Calculations on tetragonal PICl6 in P-42_1m, #113 with HSE06 yield a theoretical minimum direct band gap of 3.34 eV. Calculations on triclinic Na3CoO3 in P-1, #2 with r2SCAN yield a theoretical minimum direct band gap of 1.27 eV. Calculations on Hg2GeSe4 in I-4 with HSE06 yield a theoretical minimum direct band gap of 1.24 eV. As measured, it has an optical gap of 1.17 eV (at an unstated temperature, by diffuse reflectance). With HSE06, we obtain for tetragonal AgGaSiSe4 in I-4, #82 a theoretical minimum direct band gap of 2.82 eV. With HSE06, we obtain for K2AlF5 in P4/mmm a theoretical minimum direct band gap of 8.82 eV. With r2SCAN, we obtain for monoclinic AlBS4 in C2/m, #12 a theoretical minimum direct band gap of 2.17 eV. Calculations on monoclinic zinc tungsten oxide with HSE06 yield a theoretical minimum direct band gap of 4.43 eV. Calculations on orthorhombic Pm2MgO4 in Pbam, #55 with HSE06 (remark: 4f levels left out) yield a theoretical minimum direct band gap of 3.86 eV. With r2SCAN, we obtain for rhombohedral CaZrO3 (calcium zirconium trioxide) in R-3, #148 a theoretical minimum direct band gap of 5.43 eV. With HSE06, we obtain for tetragonal BaSe3 (barium triselenide) in P-42_1m, #113 a theoretical minimum direct band gap of 1.99 eV. In experiments on it, the smallest direct gap is 1.7 eV (powder, optical absorption edge). Calculations on BaCu2O2 in I41/amd with PBE yield a theoretical minimum direct band gap of 1.37 eV. With r2SCAN, we obtain for monoclinic Li3Al2CrO6 in C2/m, #12 a theoretical minimum direct band gap of 3.77 eV. Calculations on monoclinic RbI3Cl2 in P2_1/m, #11 with r²SCAN+rVV10 yield a theoretical minimum direct band gap of 1.93 eV. With HSE06, we obtain for trigonal TbCdBiTe in P3m1, #156 (remark: 4f levels left out) a theoretical minimum direct band gap of 1.15 eV. Calculations on orthorhombic Li2CeSe2S in Cmmm, #65 with HSE06 yield a theoretical minimum direct band gap of 1.70 eV. Calculations on cubic BaBeF4 (barium beryllium fluoride) in F-43m, #216 with HSE06 yield a theoretical minimum direct band gap of 8.01 eV. Calculations on tetragonal ordered CdGa0.75Al1.25S4 in I-4, #82 with r²SCANh yield a theoretical minimum direct band gap of 3.74 eV, a density of 3.42 g/cm³ and an E_hull (compound itself excluded from the hull) of 1 meV atom⁻¹. Calculations on rhombohedral CdTi2SnO6 in R-3, #148 with r2SCAN yield a theoretical minimum direct band gap of 2.43 eV. With HSE06, we obtain for P2TeO7 in P21/c a theoretical minimum direct band gap of 5.47 eV. With HSE06, we obtain for trigonal CaGaSiH in P3m1, #156 a theoretical minimum direct band gap of 1.82 eV. With r2SCAN, we obtain for triclinic Li2TiSiO5 (lithium titanosilicate) in P-1, #2 a theoretical minimum direct band gap of 3.29 eV. With HSE06, we obtain for cubic Cs3VSe4 in I-43m, #217 a theoretical minimum direct band gap of 2.33 eV. With r2SCAN, we obtain for rhombohedral MgWMoO7 in R3m, #160 a theoretical minimum direct band gap of 4.19 eV. With HSE06, we obtain for tetragonal CsCdP in P4/nmm, #129 a theoretical minimum direct band gap of 1.14 eV.